- LaCuO2 (P63/mmc): TPSSh theoretical electronic band gap 3.45 eV
- TaNbS4 (P-6m2): r2SCAN+rVV10 Ta atomic magnetic moment μ(Ta) 0.32 μ_B, Nb atomic magnetic moment μ(Nb) 0.44 μ_B
- ZrVRu2 (P4/mmm): DFT-LDA wavenumber of the lowest-lying optical phonon at the Brillouin zone centre (negative if imaginary) 90.60 cm⁻¹
- Zr3NiPdAuZn3 (P-6): r²SCAN EFG tensor eigenvalue V_zz for Zn -2.46 ×10²¹ V/m², EFG asymmetry parameter η at the Zn site 0.87, unsigned quadrupole coupling constant (QCC) of Zn 7.27 MHz, position of the highest-frequency peak in the zinc NQR spectrum 1.96 MHz
- MgInN (P-3m1): r²SCAN atomic volume 16.0 Å³/atom
- Y6Ir2Sn (Immm): r²SCAN ρλ figure of merit along the worst transport axis 67.0 ×10⁻¹⁶ Ω m²
- Sr2TeSe2 (I4/mmm): GLLB-SC harmonic mean of the directional hole effective masses 0.675 m_0
- TeS (P1): r2SCAN+SOC (remark: The undoped crystal's own electrons and holes change the coefficient by 10 μV/K or more up to 10¹⁸ per cm³ at 900 K, and the second set's often at heavier doping and lower temperature too. Those values hang on the gap, and on giving electrons and holes the same relaxation time. r2SCAN usually makes a gap too narrow. HSE06 gives these bands a gap of 1.33 eV) σ/τ (undoped, best-conducting axis, 600 K) 0.0013 ×10¹⁸ per Ω m s, σ/τ (undoped, best-conducting axis, 900 K) 0.047 ×10¹⁸ per Ω m s, σ_2/τ (undoped, 600 K) 0.00082 ×10¹⁸ per Ω m s, σ_2/τ (undoped, 900 K) 0.032 ×10¹⁸ per Ω m s, electrical conductivity divided by relaxation time (undoped, third-best conducting axis, 600 K) 0.00057 ×10¹⁸ per Ω m s, electrical conductivity divided by relaxation time (undoped, third-best conducting axis, 900 K) 0.023 ×10¹⁸ per Ω m s
- ordered ScMg0.75Zn0.25 (P4/mmm): r²SCAN modulus of elasticity in shear 31.6 GPa, Young's modulus of elasticity 79.9 GPa, ν 0.26, mass per unit volume 3.00 g/cm^3, bulk modulus 56.1 GPa, universal elastic anisotropy index 4.2
- Pnma Ca2Si(001) on R-3c ScBO3(10-14): r2SCAN+rVV10 with HSE06 band edges E_v(Ca2Si) - E_v(ScBO3) 5.10 eV, E_c(Ca2Si) - E_c(ScBO3) -0.54 eV
- rock-salt aluminum nitride, O on the N site (O_N): DD-RSH-CAM transition level ε(+/−) measured from the VBM 5.98 eV, transition level ε(+/−) measured down from the CBM 0.80 eV
- CaTiPt2Sn (I-4m2): PBEsol+DMFT highest long-lived on-site d-electron moment in the paramagnetic (PM) phase 0.240 μ_B, largest instantaneous d-shell magnetic moment 1.652 μ_B, QP mass enhancement 1.137
- AgCu2GaTe4 (I-42m), +2% biaxial strain in the (001) plane: GGA-PBEsol atomic volume 27.0 Å³/atom
- TlCdPaBr6 (P-31c): r2SCAN+rVV10 Cd atomic magnetic moment μ(Cd) 0.31 μ_B, Pa atomic magnetic moment μ(Pa) 1.16 μ_B
- C11H14O4 (P21): r2SCAN+rVV10 modulus of elasticity in shear 8.2 GPa, Young's modulus of elasticity 21.3 GPa, ν 0.30, mass per unit volume 1.48 g/cm^3, bulk modulus 17.1 GPa, universal elastic anisotropy index 1.1
- YbPdPb (P-62m), Y on the Yb site (Y_Yb), 1 in 9: HSE density of states within about 0.4 eV of the Fermi energy 0.437 states/eV per atom
- RhNb3Se6 (P6322): r²SCAN interband ε_2 at 0.5 eV 18, interband ε_2 at 0.75 eV 22, interband ε_2 at 1 eV 18, interband ε_2 at 1.25 eV 16, interband ε_2 at 1.5 eV 13, interband ε_2 at 2 eV 11
- N2O (nitrous oxide) (Pnma): rVV10 wavenumber of the lowest-lying optical phonon at the Brillouin zone centre (negative if imaginary) 27.90 cm⁻¹
- Ni2CoGe (I4/mmm): r²SCAN d ln M/d ln V 1.14, bulk modulus 190 GPa
- UMo6S8 (R-3): HSE theoretical minimum direct energy gap 1.01 eV, mass per unit volume 6.67 g/cm^3, decomposition energy ΔE_d (compound minus competing phases) -60 meV atom⁻¹
- K3LiPtO4 (C2/c), (010) surface: r²SCAN surface ionization energy 2.56 eV
- K2SrPbCl6 (P21/c): r2SCAN+rVV10 DOS-weighted average of E − E_VBM over occupied Cl 3p states -1.51 eV
- Sc2HfZrN4 (P2/m): r²SCAN modulus of elasticity in shear 179 GPa, Young's modulus of elasticity 430 GPa, ν 0.20, mass per unit volume 7.45 g/cm^3, bulk modulus 240 GPa, universal elastic anisotropy index 0.01
- K3LaPr2Te6 (C2/m): r2SCAN+rVV10 atomic volume 37.7 Å³/atom
- 1T-titanium diselenide (P-3m1): PBEsol+DMFT highest long-lived on-site d-electron moment in the paramagnetic (PM) phase 0.047 μ_B, largest instantaneous d-shell magnetic moment 1.471 μ_B, QP mass enhancement 1.099
- Ni3In (Pm-3m): GGA-PBEsol ρ(300 K) 11.0 μΩ cm; vs measured: Ni3In (P63/mmc): resistivity 201 μΩ cm (film, 90 nm, in the basal plane, 300 K)
- CrFe2GaC (P4/mmm): r²SCAN ħω_p 2.71 eV, square root of the mean-square Fermi velocity 2.30 ×10⁵ m/s, ρ·λ 16.8 ×10⁻¹⁶ Ω m², smallest principal plasma frequency 2.64 eV, Drude plasma energy (maximum over directions) 2.85 eV, ρ_0λ along the best axis 14.5 ×10⁻¹⁶ Ω m²
- IrF3 (iridium trifluoride) (R-3c), Li interstitial (Li_i): r2SCAN with HSE06 band edges (remark: further charges may be stable) transition level ε(+/0) measured from the VBM 2.13 eV, transition level ε(+/0) measured down from the CBM 1.09 eV
- ordered Cs0.5K1.5Se (Pmc21): r2SCAN+rVV10 shifted to the HSE06 gap direct-transition absorption onset at α = 1 × 10⁴ cm⁻¹ 3.16 eV, theoretical offset of the absorption onset above the band gap 0.14 eV, direct-transition absorption onset at α = 10 × 10⁴ cm⁻¹ 4.01 eV, direct contribution to the absorption coefficient at 589 nm 0.00 per μm, theoretical maximum power conversion efficiency of a 0.5 μm thick solar cell from direct absorption 3.1 %
- NiCo2O6 (C2/m): r2SCAN+U+rVV10 slope of E_g versus pressure -41.6 meV/GPa, theoretical V(dE_g/dV) 2.00 eV, theoretical rate of change of the minimum vertical gap with the natural logarithm of volume 2.41 eV, d ln M/d ln V 0.26, bulk modulus 48.0 GPa
- Bi2O2(TeO3) (Aem2), Fe on Te's site: r2SCAN+rVV10 with HSE06 band edges ZPL position for hole capture by a center of charge -2 2.08 eV, E_rel (h⁺ capture at q = -2) 0.78 eV, avg. phonon energy (h⁺ capture at q = -2) 52 meV, classical barrier ΔE_b for non-radiative hole capture in the -2 charge state 0.54 eV, vertical emission energy for radiative hole capture by the -2 state 1.30 eV, emission FWHM at 300 K for hole capture in charge state -2 0.54 eV
- La3Se4 (I-43d), (100) surface, ending in half a plane of La over 2 Se: r2SCAN+rVV10 E_surf 0.91 J/m^2